Computed values

With DFT-r2SCAN, we obtain for NiPtCuGa in Pmmm a reflectivity for light of wavelength 450 nm of 58 %, a reflectivity for light of wavelength 550 nm of 61 %, a reflectivity for light of wavelength 633 nm of 64 % and a reflectivity for light of wavelength 650 nm of 64 %.

Calculations on MgWIr2 in P4/mmm with DFT-r2SCAN yield a product of resistivity and electron mean free path along the least favourable axis of 8.83 ×10⁻¹⁶ Ω m².

Calculations on Li2O in Fm-3m with BEEF-vdW yield a cell volume per atom of 8.4 Å3/atom. Measurements on Li2O (Fm-3m) find a volume of 8.23 Å³/atom (diffraction).

Calculations on Ir2NiCu2Al5 in Cm (+1.5% biaxial strain in the (010) plane) with DFT-PBEsol yield a cell volume per atom of 14.4 Å3/atom.

Calculations on a LiOH(001)/LaCuOS(001) stack with r²SCAN+rVV10 yield a work of interfacial separation of 0.499 J m-2, a d_min (film–substrate) of 2.11 angstrom and an interface dipole of -1.95 eV.

With DFT-r2SCAN, we obtain for HfOS in P213 a calculated band-gap energy of 3.29 eV.

With r²SCAN+rVV10, we obtain for LaScAl2O6 in P4/mmm (at 3 GPa) a CBM effective mass of 0.80 m_e.

Calculations on CsSr(N3)3 in C2/c with DFT-r2SCAN yield a shear modulus μ of 15.9 GPa, a tensile modulus of 40.1 GPa, a transverse contraction ratio of 0.26, a density of 3.15 g cm⁻³, a bulk modulus (K) of 26.3 GPa and an A^U of 0.57.

With DFT-r2SCAN, we obtain for ScRh3 in Pm-3m a superconducting gap Δ of 0.098 meV, a London penetration depth λL of 40 nm, a SC coherence length (ξ) of 690 nm, a γ (with electron-phonon mass enhancement) of 13 mJ/(K² mol of formula units), a density of states at the Fermi level for both spins of 0.94 per eV per atom and a ħω_p of 6.0 eV.

Calculations on NaTlS2O7 in P-1 with DFT-r2SCAN yield an E_hull of 0.0 meV per atom, an atomization energy per atom of 4.19 eV atom⁻¹, a density of 4.16 g cm⁻³ and a formation energy per atom including spin-orbit coupling of -1.543 eV atom⁻¹.

Calculations on AgAu4Zn2Si in R-3m with DFT-r2SCAN yield a 3p orbital population per Si atom (occupied states) of 3.2 and an occupied Si 3p band center relative to the Fermi level of -4.51 eV.

With DFT-r2SCAN, we obtain for SrCaMg4Pt2 in Amm2 an unscreened Drude plasma frequency ħω_p of 4.39 eV, a lowest unscreened intraband plasma energy over electric-field directions of 3.50 eV, a lowest-energy plasmon of 7.79 eV, a −ε′/ε″ (633 nm) of 0.95, an αs (opaque sample) of 32 % and a visible light transmission (VLT) through a 10 nm film of 40 %.